Calculated properties

HSE predicts that PaNCl (No. 59) has a calculated band gap E_g of 1.4 eV. HSE predicts that USe2Cl (No. 63) has a calculated band gap E_g of 0.0 eV. r²SCAN gives Cs2CaTe2 (No. 72) a calculated band gap E_g of 2.7 eV. HSE gives Tl2MnGeCl6 (R-3) a calculated band gap E_g of 3.6 eV. HSE predicts that Ag2Co2GeO6 (No. 12) has a calculated band gap E_g of 3.0 eV. r²SCAN predicts that Ti4NO (No. 10) has a calculated band gap E_g of 0.0 eV. HSE gives LuZnGaO4 (No. 10) a calculated band gap E_g of 3.9 eV. GGA-PBEsol gives Cs2ThBr5I (I4mm) a calculated band gap E_g of 3.6 eV. HSE predicts that Mg3PtAl3Si2 (P-62m) has a calculated band gap E_g of 0.0 eV. HISS predicts that Li6ZrSn (No. 38) has a calculated band gap E_g of 0.0 eV. r²SCAN+U gives Ni(SeO3)2 (No. 14) a calculated band gap E_g of 1.4 eV. OFR2 gives Pt5Pd (No. 10) a calculated band gap E_g of 0.0 eV. HSE predicts that K2Sr3Si8 (No. 215) has a calculated band gap E_g of 1.4 eV. HSE gives SiCCl3F3 (C2/m) a calculated band gap E_g of 7.7 eV. GAM predicts that TiAs2O6F2 (P-3m1) has a calculated band gap E_g of 2.5 eV. HSE predicts that HfO2 (No. 61) has a calculated band gap E_g of 5.7 eV. In experiments on HfO2 (phase not stated), the band gap is 5.8 eV (approximate). r²SCAN predicts that CuAl2-type Ta2Ni (No. 140) has a calculated band gap E_g of 0.0 eV. In experiments on it, the band gap is 0 eV (C16, a metal, no gap). r²SCAN predicts that Ti2Ir5AlB2 (No. 127) has a calculated band gap E_g of 0.0 eV. r²SCAN gives Sc5Zr3 (No. 31) a calculated band gap E_g of 0.0 eV. optPBE-vdW gives SiP (No. 166) (P = 3 GPa) a calculated band gap E_g of 0.2 eV. Experiment gives SiP (Cmc21) at ambient pressure a band gap of 1.71 eV. HSE predicts that La6PtS5 (No. 12) has a calculated band gap E_g of 0.0 eV. GGA-PBEsol predicts that TaPdS2 (No. 166) (lattice fixed to that of VPdS2) has a calculated band gap E_g of 0.0 eV. HSE predicts that Au2ScCrS4 (No. 15) has a calculated band gap E_g of 1.9 eV. HSE predicts that Ba2Au4Ge3Si (No. 115) has a calculated band gap E_g of 0.0 eV. PBEsol+DMFT gives Ni2SnPbO6 (No. 146) a calculated band gap E_g of 1.7 eV. r²SCAN+rVV10 gives MnAuTe2 (No. 166) a calculated band gap E_g of 0.0 eV. HSE predicts that CuAl2 (Cmcm) (on the lattice of RhAl2) has a calculated band gap E_g of 0.0 eV. When unstrained CuAl2 (CuAl2 type, I4/mcm) is measured, the band gap is 0 eV (a metal, no gap). HSE predicts that the (110) surface plane of TaNb4Mo5 (No. 123) (d_slab = 6.8 Å) has a calculated band gap E_g of 0.0 eV. HSE predicts that USbS4 (C2/m) has a calculated band gap E_g of 1.5 eV. r²SCAN predicts that Mo2AlSiGe2 (No. 38) has a calculated band gap E_g of 0.0 eV. HSE predicts that Be2SSe (No. 115) ((100) plane strained biaxially by +2%, remaining dimensions unchanged) has a calculated band gap E_g of 3.4 eV. HSE predicts that Sr2CuAu3As4 (No. 115) has a calculated band gap E_g of 0.0 eV.